Calculated properties

When BaErAgS3 (C2/m) is calculated with r2SCAN, the G is 30.8 GPa, the modulus of elasticity is 79.4 GPa, the Poisson's coefficient ν is 0.29, the density is 5.76 g/cc, the B is 62.5 GPa and the universal elastic anisotropy (A_U) is 0.17. When Zr6PtBi2 (P-62m) is calculated with PBEsol, the bulk modulus is 119 GPa. When VCrIr3Mn3 (P-6m2) ([11-20] axis strained uniaxially by -2%) is calculated with SevenNet-l3i5 (machine-learned potential), the lowest optical phonon frequency at Γ (imaginary shown as negative) is -26.42 1/cm. We ran r2SCAN on PdSnP (P2_1/c) and found that its bulk modulus is 110 GPa. We ran r2SCAN on the yttrium–yttrium complex (Y_Hf–Y_Hf) in hafnon (HfSiO4) and found that its association energy ((Y_Hf-Y_Hf) (q = -2) from Y_Hf (q = -1) + Y_Hf (q = -1), isolated defects minus complex) is -0.35 eV. When Mg3Pt12In (P4/mmm) is calculated with r2SCAN, the mean atomic volume is 15.4 Å3/atom. We ran r2SCAN on L10 MnIr (P4/mmm) and found that its ΔH_f is -0.47 eV per atom. We ran r²SCAN+U+rVV10 on AgTiF6 (P-1) and found that its density is 4.25 g/cc and its energy relative to the most stable decomposition products is -2 meV atom⁻¹. When ScF3 (Pm-3m) is calculated with r²SCAN+D3, the static dielectric constant is 7.4. We ran r²SCAN with HSE06 band edges on lithium at an interstitial site (Li_i) in scheelite-type RbIO4 (in equilibrium with the competing phases the host would decompose into) (remark: further charges may be stable) and found that its defect formation energy ΔH_D,q (q = +1, E_F = E_V) is -2.03 eV and its defect formation energy ΔH_D,q (q = -1, E_F = E_V) is 6.20 eV. We ran r2SCAN on Sr4YbF10 (I4/mmm) and found that its ΔH_f is -4.19 eV per atom. We ran r²SCAN+rVV10 shifted to the HSE06 gap on NpBr3 (P6_3/m) and found that its optical absorption edge at 1 μm⁻¹ (direct transitions only) is 3.71 eV, its theoretical optical absorption onset relative to E_g is 0.07 eV, its optical absorption edge at 10 μm⁻¹ (direct transitions only) is 5.14 eV, its coefficient of direct absorption for 589 nm light is 0.00 per μm and its ideal solar cell efficiency for a 0.5 μm thick absorber with direct absorption only is 0.5 %. We ran r²SCAN+rVV10 on KTlAgCl4 (Cmcm) and found that its Tl 6s projected DOS at the Fermi level (states/eV per Tl atom) is 0.098, its Tl 6p projected DOS at the Fermi level (states/eV per Tl atom) is 0.033, its Ag 4d projected DOS at the Fermi level (states/eV per Ag atom) is 0.75 and its Cl 3p projected DOS at the Fermi level (states/eV per Cl atom) is 0.39. When La2Pt2Ag3 (C2/m) is calculated with r2SCAN, the G is 25.4 GPa, the modulus of elasticity is 69.8 GPa, the Poisson's coefficient ν is 0.37, the density is 10.6 g/cc, the B is 91.0 GPa and the universal elastic anisotropy (A_U) is 0.93. When Hf2TaC2 (C2/c) is calculated with r2SCAN, the plasma frequency is 3.87 eV, the root-mean-square Fermi velocity is 5.12 ×10⁵ m/s, the ρλ is 17.5 ×10⁻¹⁶ Ω m², the plasma frequency along the direction where it is lowest is 3.21 eV, the maximum Drude plasma frequency is 4.52 eV and the best-axis ρλ is 13.1 ×10⁻¹⁶ Ω m². We ran r²SCAN+U+rVV10 on Co2(TeO3)Cl2 (P2_1/m) (for T = 300 K) and found that its phonon thermal conductivity (κ_ph) is 2.8 W m-1 K-1, its lattice thermal conductivity κ_l in the absence of isotopic disorder is 2.8 W m-1 K-1, its lattice contribution to the thermal conductivity with 100 nm grains is 2.1 W m-1 K-1, its phononic thermal diffusivity is 1.3 mm²/s, its constant-volume heat capacity is 2.11 MJ/(m³ K) and its anharmonic linewidth/frequency (heat-capacity-weighted, %) is 2.9. When Mn2Ga3 (P-3m1) is calculated with r2SCAN, the elastic stiffness constant C11 is 147 GPa, the elastic stiffness constant C12 is 38.7 GPa, the elastic stiffness constant C13 is 29.1 GPa, the elastic stiffness constant C33 is 232 GPa, the elastic stiffness constant C44 is 39.3 GPa and the elastic stiffness constant C14 is -13.7 GPa. We ran r2SCAN on CuSi64 (R-3m) and found that its G is 58.2 GPa, its modulus of elasticity is 146 GPa, its Poisson's coefficient ν is 0.25, its density is 2.38 g/cc, its B is 97.0 GPa and its universal elastic anisotropy (A_U) is 0.29. We ran r2SCAN on Y2Pt3AuSn4 (P-4m2) and found that its plasma frequency is 5.17 eV, its root-mean-square Fermi velocity is 7.97 ×10⁵ m/s, its ρλ is 15.0 ×10⁻¹⁶ Ω m², its plasma frequency along the direction where it is lowest is 5.08 eV, its maximum Drude plasma frequency is 5.22 eV and its best-axis ρλ is 14.6 ×10⁻¹⁶ Ω m². We ran r²SCAN+rVV10 on germanium niobium titanium oxide glass (Ge0.63Nb0.29Ti0.08O2.145) (remark: a learned potential made the glass; the cells have voids) and found that its density is 3.80 g/cc. When O vacancy in Mg2GeO4 (Imma) (site 8i at 0.22 0.25 0.0, in the growth that favours it most) is calculated with r²SCAN with HSE06 band edges, the ΔH_f (E_F = E_VBM + E_g/2) is 1.63 eV. When Ba2Cu3O4Cl2 (I4/mmm) is calculated with BEEF-vdW, the mean atomic volume is 20.6 Å3/atom. When it is measured, the volume is 19.10 Å³/atom (diffraction). When MgCr2Sb2(PO4)4 (P-1) is calculated with r²SCAN+U, the θ_CW is 3.0 K. When C2H6N4S2 (C2/c) is calculated with r²SCAN+rVV10, the average Bader volume of C is 7.1 Å³, the average Bader volume of H is 3.1 Å³, the average Bader volume of N is 13.9 Å³ and the average Bader volume of S is 31.1 Å³. We ran HISS on BeAg2GeSe4 (I-42m) and found that its harmonic mean of the directional hole effective masses is 0.329 m0. We ran r2SCAN on CrNi5Rh6 (Cmmm) and found that its closest Ni–Rh contact distance is 2.58 Å and its closest Cr–Rh contact distance is 2.59 Å. When LaRhIn2 (Cmcm) is calculated with r2SCAN, the CIELAB lightness L* is 77, the CIELAB a* is 0.00, the b* value is 0.00 and the chroma (C*_ab) is 0.00. We ran r2SCAN on L12 ThIn3 and found that its reflectance at 450 nm is 67 %, its reflectance at 550 nm is 69 %, its reflectance at 633 nm is 66 % and its reflectance at 650 nm is 66 %. We ran PBEsol + spin-orbit coupling on Hf2Ag (I4/mmm) and found that its maximum phonon energy is 21 meV. When CuAlS2 (Pmc2_1) is calculated with DD-r²SCANH with spin-orbit coupling, the theoretical electronic band gap is 3.35 eV. Experiment gives CuAlS2 (chalcopyrite) a band gap of 3.5 eV (approximate). We ran r2SCAN on TlSnSbO6 (P42nm) and found that its energy above the convex hull is 25 meV atom⁻¹, its cohesive energy per atom is 4.20 eV per atom, its density is 7.88 g/cc and its spin-orbit-corrected formation energy per atom is -1.409 eV per atom. We ran r2SCAN on a neutral oxygen-site vacancy (V_O) (site 2 of 2) in orthorhombic perovskite ScCrO3 (40-atom host supercell, chemical potentials taken from the elemental phases) (remark: not the ground state) and found that its ΔE_f is 5.80 eV.